Calculated properties

Sb$_2$O$_3$ [P2$_1$] was studied in the Bethe-Salpeter equation (on r2SCAN's bands), where its E$_b$^BSE (lowest singlet exciton) equals 0.345 eV, its splitting between the lowest singlet and the lowest bright exciton equals 0.000 meV, its total oscillator strength f$_{tot}$ of the first bright exciton equals 0.79 per nm³, its first bright exciton's oscillator strength in its most strongly absorbed polarisation equals 2.4 per nm³ and its singlet–triplet energy gap ΔE$_{ST}$ equals 314.8 meV.
K$_2$CoH$_6$ [I4/mmm] was studied in DFT-r2SCAN, where its net Bader charge of hydrogen equals -0.38 e.
NaBa$_2$CmTe$_4$ [I4/mmm] was studied in DFT-r2SCAN, where its calculated minimum direct energy gap equals 1.91 eV.
When Li (R-3m) is measured, the volume is 21.06 Å³/atom (20 K, diffraction). Within DFT-PBEsol, 9R Li is found to have an atomic volume of 20 A^3/atom.
Within DFT-r2SCAN, ScNbNiC$_3$ [P4/nmm] is found to have a density ρ of 6.18 g/cm³, a cohesive energy (E$_{coh}$) of 6.78 eV/atom and an electronic DOS g(E$_F$) of 0.33 per eV per atom.
Within r2SCAN+rVV10, CaMg$_4$ZnP$_4$ [Pm] is found to have a density ρ of 2.76 g/cm³, a ΔE vs. competing phases of 26 meV atom⁻¹ and a cohesive energy (E$_{coh}$) of 3.42 eV/atom.
Co2RuPd2 [I4/mmm] was studied in DFT-r2SCAN, where its density ρ equals 10.85 g/cm³, its cohesive energy (E$_{coh}$) equals 4.68 eV/atom and its electronic DOS g(E$_F$) equals 0.824 per eV per atom.
SrCu$_2$Si$_2$ [I4/mmm] was studied in PET-OMAD-S (machine-learned potential), where its polycrystalline shear modulus in the Voigt-Reuss-Hill approximation equals 59.37 GPa, its aggregate Young's modulus Y (VRH) equals 144.8 GPa, its c$_{11}$ equals 169.9 GPa, its c$_{12}$ equals 31.14 GPa, its c$_{13}$ equals 52.42 GPa and its c$_{33}$ equals 162.3 GPa.
Measurements on unstrained BN (cubic, F-43m) find a Poisson's ratio of 0.12. Measurements on unstrained BN (zinc blende, F-43m) find a transverse speed of sound of 11200 m/s (orientational average, inelastic X-ray scattering). Measurements on unstrained BN (zincblende, F-43m) find a longitudinal speed of sound of 16420 m/s (orientational average, from measured elastic moduli) and a Debye temperature of 1700 K (derived from infrared spectrum, infrared spectroscopy). BN [F-43m] (ε$_{biax}$ = +2% in the (001) plane) was studied in DFT-PBEsol, where its ν$_H$ equals 0.106, its polycrystalline P-wave velocity equals 15.66 km s⁻¹, its isotropic aggregate V$_S$ equals 10.39 km s⁻¹ and its θ$_D$ from elastic constants equals 1858 K.
Within r2SCAN+rVV10, KEuSnF$_6$ [P-6] (remark: the magnetic order is undecided) is found to have a net magnetization of 0.7 μ_B/atom.
W was studied in DFT-PBEsol, where its 300 K electron mean free path equals 17.08 nm.
In experiments on unstrained BeTe (zincblende, F-43m), the hole mobility is 20 cm²/(V s) (298 K). BeTe [F-43m] (ε$_{biax}$ = +1.6% in the (001) plane) was studied in PBEsol on HSE06 bands+SOC, where its μ$_n$ (directional avg., T = 300 K) equals 478.0 cm2/V·s, its average electron mobility μ$_e$ parallel to the strain plane at 300 K equals 645.6 cm2/V·s, its electron mobility perpendicular to the strained plane at 300 K equals 142.8 cm2/V·s, its hole mobility at 300 K averaged over x, y and z equals 835.8 cm2/V·s, its hole mobility at 300 K averaged over directions in the strained plane equals 793.1 cm2/V·s and its hole mobility μ$_⊥$ at 300 K (perpendicular to the strain plane) equals 921.2 cm2/V·s.
Rb2PdO2 [Immm] was studied in DFT-HSE06, where its calculated band gap equals 3.0 eV.
Within a thermal average over PBEsol's bands (fitted to HSE06's), kotoite (Mg$_3$(BO$_3$)$_2$) (carriers: electrons) is found to have a conduction-band conductivity mass m*$_σ$ based on HSE06 band energies of 0.452 m_e.
Experiment gives unstrained NiSb (P63/mmc) a volume of 17.22 Å³/atom (diffraction). breithauptite (NiSb) (ε$_{biax}$ = -2% in the (0001) plane) was studied in MACE-MPA-0 (machine-learned potential), where its atomic volume equals 17 A^3/atom.
Within DFT-r2SCAN, hP6-WB$_2$ (species: O2) is found to have a −ΔE$_{rxn}$ for O$_2$ uptake of 7.95 eV per molecule and an O$_2$ mass uptake (step 1) of 11.7 %.
Eu$_3$MgSi$_2$O$_8$ [C2/c] was studied in a learned potential, quasi-harmonic to first order, on a structure that the potential relaxed and DFT didn't, where its direction-averaged linear CTE at 300 K (MLIP) equals 11.4 ×10⁻⁶ K⁻¹, its average linear CTE (300–1000 K, MLIP) equals 12.7 ×10⁻⁶ K⁻¹, its Grüneisen γ (300 K, ML potential) equals 1.59 and its MLIP-predicted isochoric thermal pressure coefficient at 300 K equals 3.81 MPa/K.
ordered La$_3$In$_{0.5}$Ga$_{0.5}$ [P-6m2] was studied in r2SCAN+rVV10, where its density ρ equals 6.87 g/cm³, its ΔE vs. competing phases equals 17 meV atom⁻¹, its cohesive energy (E$_{coh}$) equals 4.25 eV/atom and its electronic DOS g(E$_F$) equals 1.26 per eV per atom.
Within DFT-PBE, MgZrSb [P4/nmm] is found to have a density ρ of 5.59 g/cm³, a ΔE vs. competing phases of -63 meV atom⁻¹, a cohesive energy (E$_{coh}$) of 4.01 eV/atom and an electronic DOS g(E$_F$) of 0.25 per eV per atom.
An ultrathin sheet of NbMoSe$_4$ [Cm] (2 ML) was studied in PBE+D3(BJ), where its cleaving energy equals 0.7 J/m^2.
Within a fit to the RPA's screening (on r2SCAN's bands), SbSeI [Pnma] is found to have a screening parameter μ of 1.18 Å⁻¹.
Experimentally, LaCo2B2 (I4/mmm) has a resistivity of 70 μΩ cm (polycrystal, 300 K, DC four-probe). LaCo$_2$B$_2$ [I4/mmm] was studied in DFT-PBEsol, where its lowest zone-center optical phonon frequency (negative if imaginary) equals 126.3 1/cm, its phonon-induced electrical resistivity parallel to the basal plane at 300 K equals 25.08 μΩ·cm, its e-ph resistivity at 300 K (I ∥ c) equals 15.73 μΩ·cm, its electron-phonon mass enhancement parameter λ equals 0.326 and its 300 K electron mean free path equals 7.254 nm.
Within DFT-PBE, Be2Ti3N4 [R-3m] is found to have an E$_{form}$ of -1.2 eV/atom.
Ga$_{32}$In$_4$N$_{36}$ doped with arsenic was studied in VASP (PBE+U), where its E$_t$ − E$_v$ equals 0.1578 eV, its hole capture barrier ΔE$_b$ equals 0.00232 eV and its log10(h⁺ capture coeff.) equals -6.32 cm³/s.
Rb$_2$CuGaBr$_6$ [I4/m] was studied in r2SCAN+rVV10, where its net magnetization equals 0.0 μ_B/atom.
cubic CsSrCl3 [Pm-3m] (no spin) was studied in DFT-r2SCAN, where its density ρ equals 2.98 g/cm³ and its cohesive energy (E$_{coh}$) equals 3.89 eV/atom.
Within DFT-r2SCAN, NaMgCoH$_6$ [F-43m] is found to have an optical permittivity ε$_{opt}$ of 4.03, a lowest optical phonon frequency at Γ of 155 1/cm and a highest Γ-point phonon frequency including LO–TO splitting of 2077 1/cm.
Within HSE (33% exact exchange) defect energies in mass-action equations, ZnO (dopant: Li, doping density: 10^15.4/cm³, growth: 1000 °C at anion share 1) is found to have a position of the Fermi level at 300 K of 0.474 eV, a log10 of the solid solubility limit in atoms/cm³ of 20.06 and a supersaturation (μ − μ$_{sat}$) of -1.27 eV.
Within DFT-r2SCAN, Mn2FeIr5B2 [P4/mbm] is found to have a net magnetization of 0.0 μ_B/atom.
Within WC, Pb2Cd2SnTe5 [R3m] (+1.5% biaxial strain in the (0001) plane, other dimensions held) is found to have a calculated band gap of 0.0 eV.
Within DFT-PBEsol, RuNbN$_2$ [P-6m2] (with the lattice vectors of TaNbN$_2$) is found to have a D(E) averaged from about 0.2 eV below to about 0.2 eV above E$_F$ of 0.912 states/eV per atom, a ⟨v$_F$⟩ of 2.644 10⁵ m/s, a Drude ħω_p (rms average over x, y and z) of 4.353 eV, a ħω_p,ab of 4.090 eV, a Drude plasma energy ħω_p along the c axis of 4.835 eV and an orientationally averaged ρλ figure of merit of 8.560 10⁻¹⁶ Ω m².
YCr$_2$H$_6$ [Pmma] was studied in DFT-PBEsol, where its maximum local moment m$_{max}$ equals 0.53 μ_B, its saturation magnetisation μ_0M_s equals 0.00 T, its abs(P(E$_F$)) equals 0.0 % and its energy by which FM order is favored over the best competing order equals -31 meV per magnetic atom.